Calculated properties

formula & symmetry & case & method & remark & result & measured \\
\hline
ordered GeTe0.5Se0.5 & P4/mmm, no. 123 & [110] axis strained by +1%, remaining dimensions unchanged & DFT-LDA & - & strain-induced change in total energy 1.237 meV atom⁻¹; uniaxial stress (tension positive) 1.840 GPa & - \\
γ-Si3N4 & Fd-3m, no. 227 & - & r2SCAN meta-GGA & - & shear modulus G 274 GPa; elastic modulus 640 GPa; Poisson's ratio 0.17; crystallographic density Dx 4.03 g/cm^3; B 322 GPa; Ranganathan–Ostoja-Starzewski anisotropy index 0.57 & shear modulus 148 GPa (γ, spinel, nanoindentation), Young's modulus 583.8 GPa (cubic spinel (gamma), ceramic, Brillouin scattering), Poisson's ratio 0.28 (γ, 298 K), density 4.03 g/cm³ (γ, spinel), bulk modulus 300 GPa (cubic spinel, isentropic, Birch-Murnaghan fit to shock data, zero-pressure density assumed, shock Hugoniot measurement) \\
a-Al2O3 with a TlSi overlayer & - & - & r²SCAN with HSE06 band edges & a learned potential made the glass; doubtful & hole Schottky barrier 4.274 eV & - \\
La3Ti4O12 & Pnma & - & r2SCAN meta-GGA & - & crystallographic density Dx 5.68 g/cm^3; decomposition energy (negative if stable) 4 meV atom⁻¹; atomization energy per atom 6.98 eV atom⁻¹; electronic density of states at the Fermi level N(EF) 0.20 per eV per atom & - \\
Ba2CuO3 & Immm, no. 71 & - & r2SCAN meta-GGA & - & C11 136 GPa; C12 59.7 GPa; C13 63.3 GPa; C22 152 GPa; C23 64.1 GPa; C33 163 GPa & - \\
Pt6Ni2Al(100) surface & C2/m, no. 12 & thickness t = 8.1 Å & PBEsol+DMFT & - & largest long-lived d-shell local moment in the paramagnetic state 0.819 μB; largest instantaneous d-shell magnetic moment 1.065 μB & - \\
Ti5VC6 & C2/m, no. 12 & neutral vacancy on the vanadium sublattice, V-rich chemical potentials & r2SCAN meta-GGA & - & E_form 5.8 eV & - \\
NH4V3O7 & P-1, no. 2 & - & r²SCAN+U+rVV10 & - & a-axis hole effective mass 2.3 m0; hole effective mass at 6° from the normal to the ac plane 26 m0 & - \\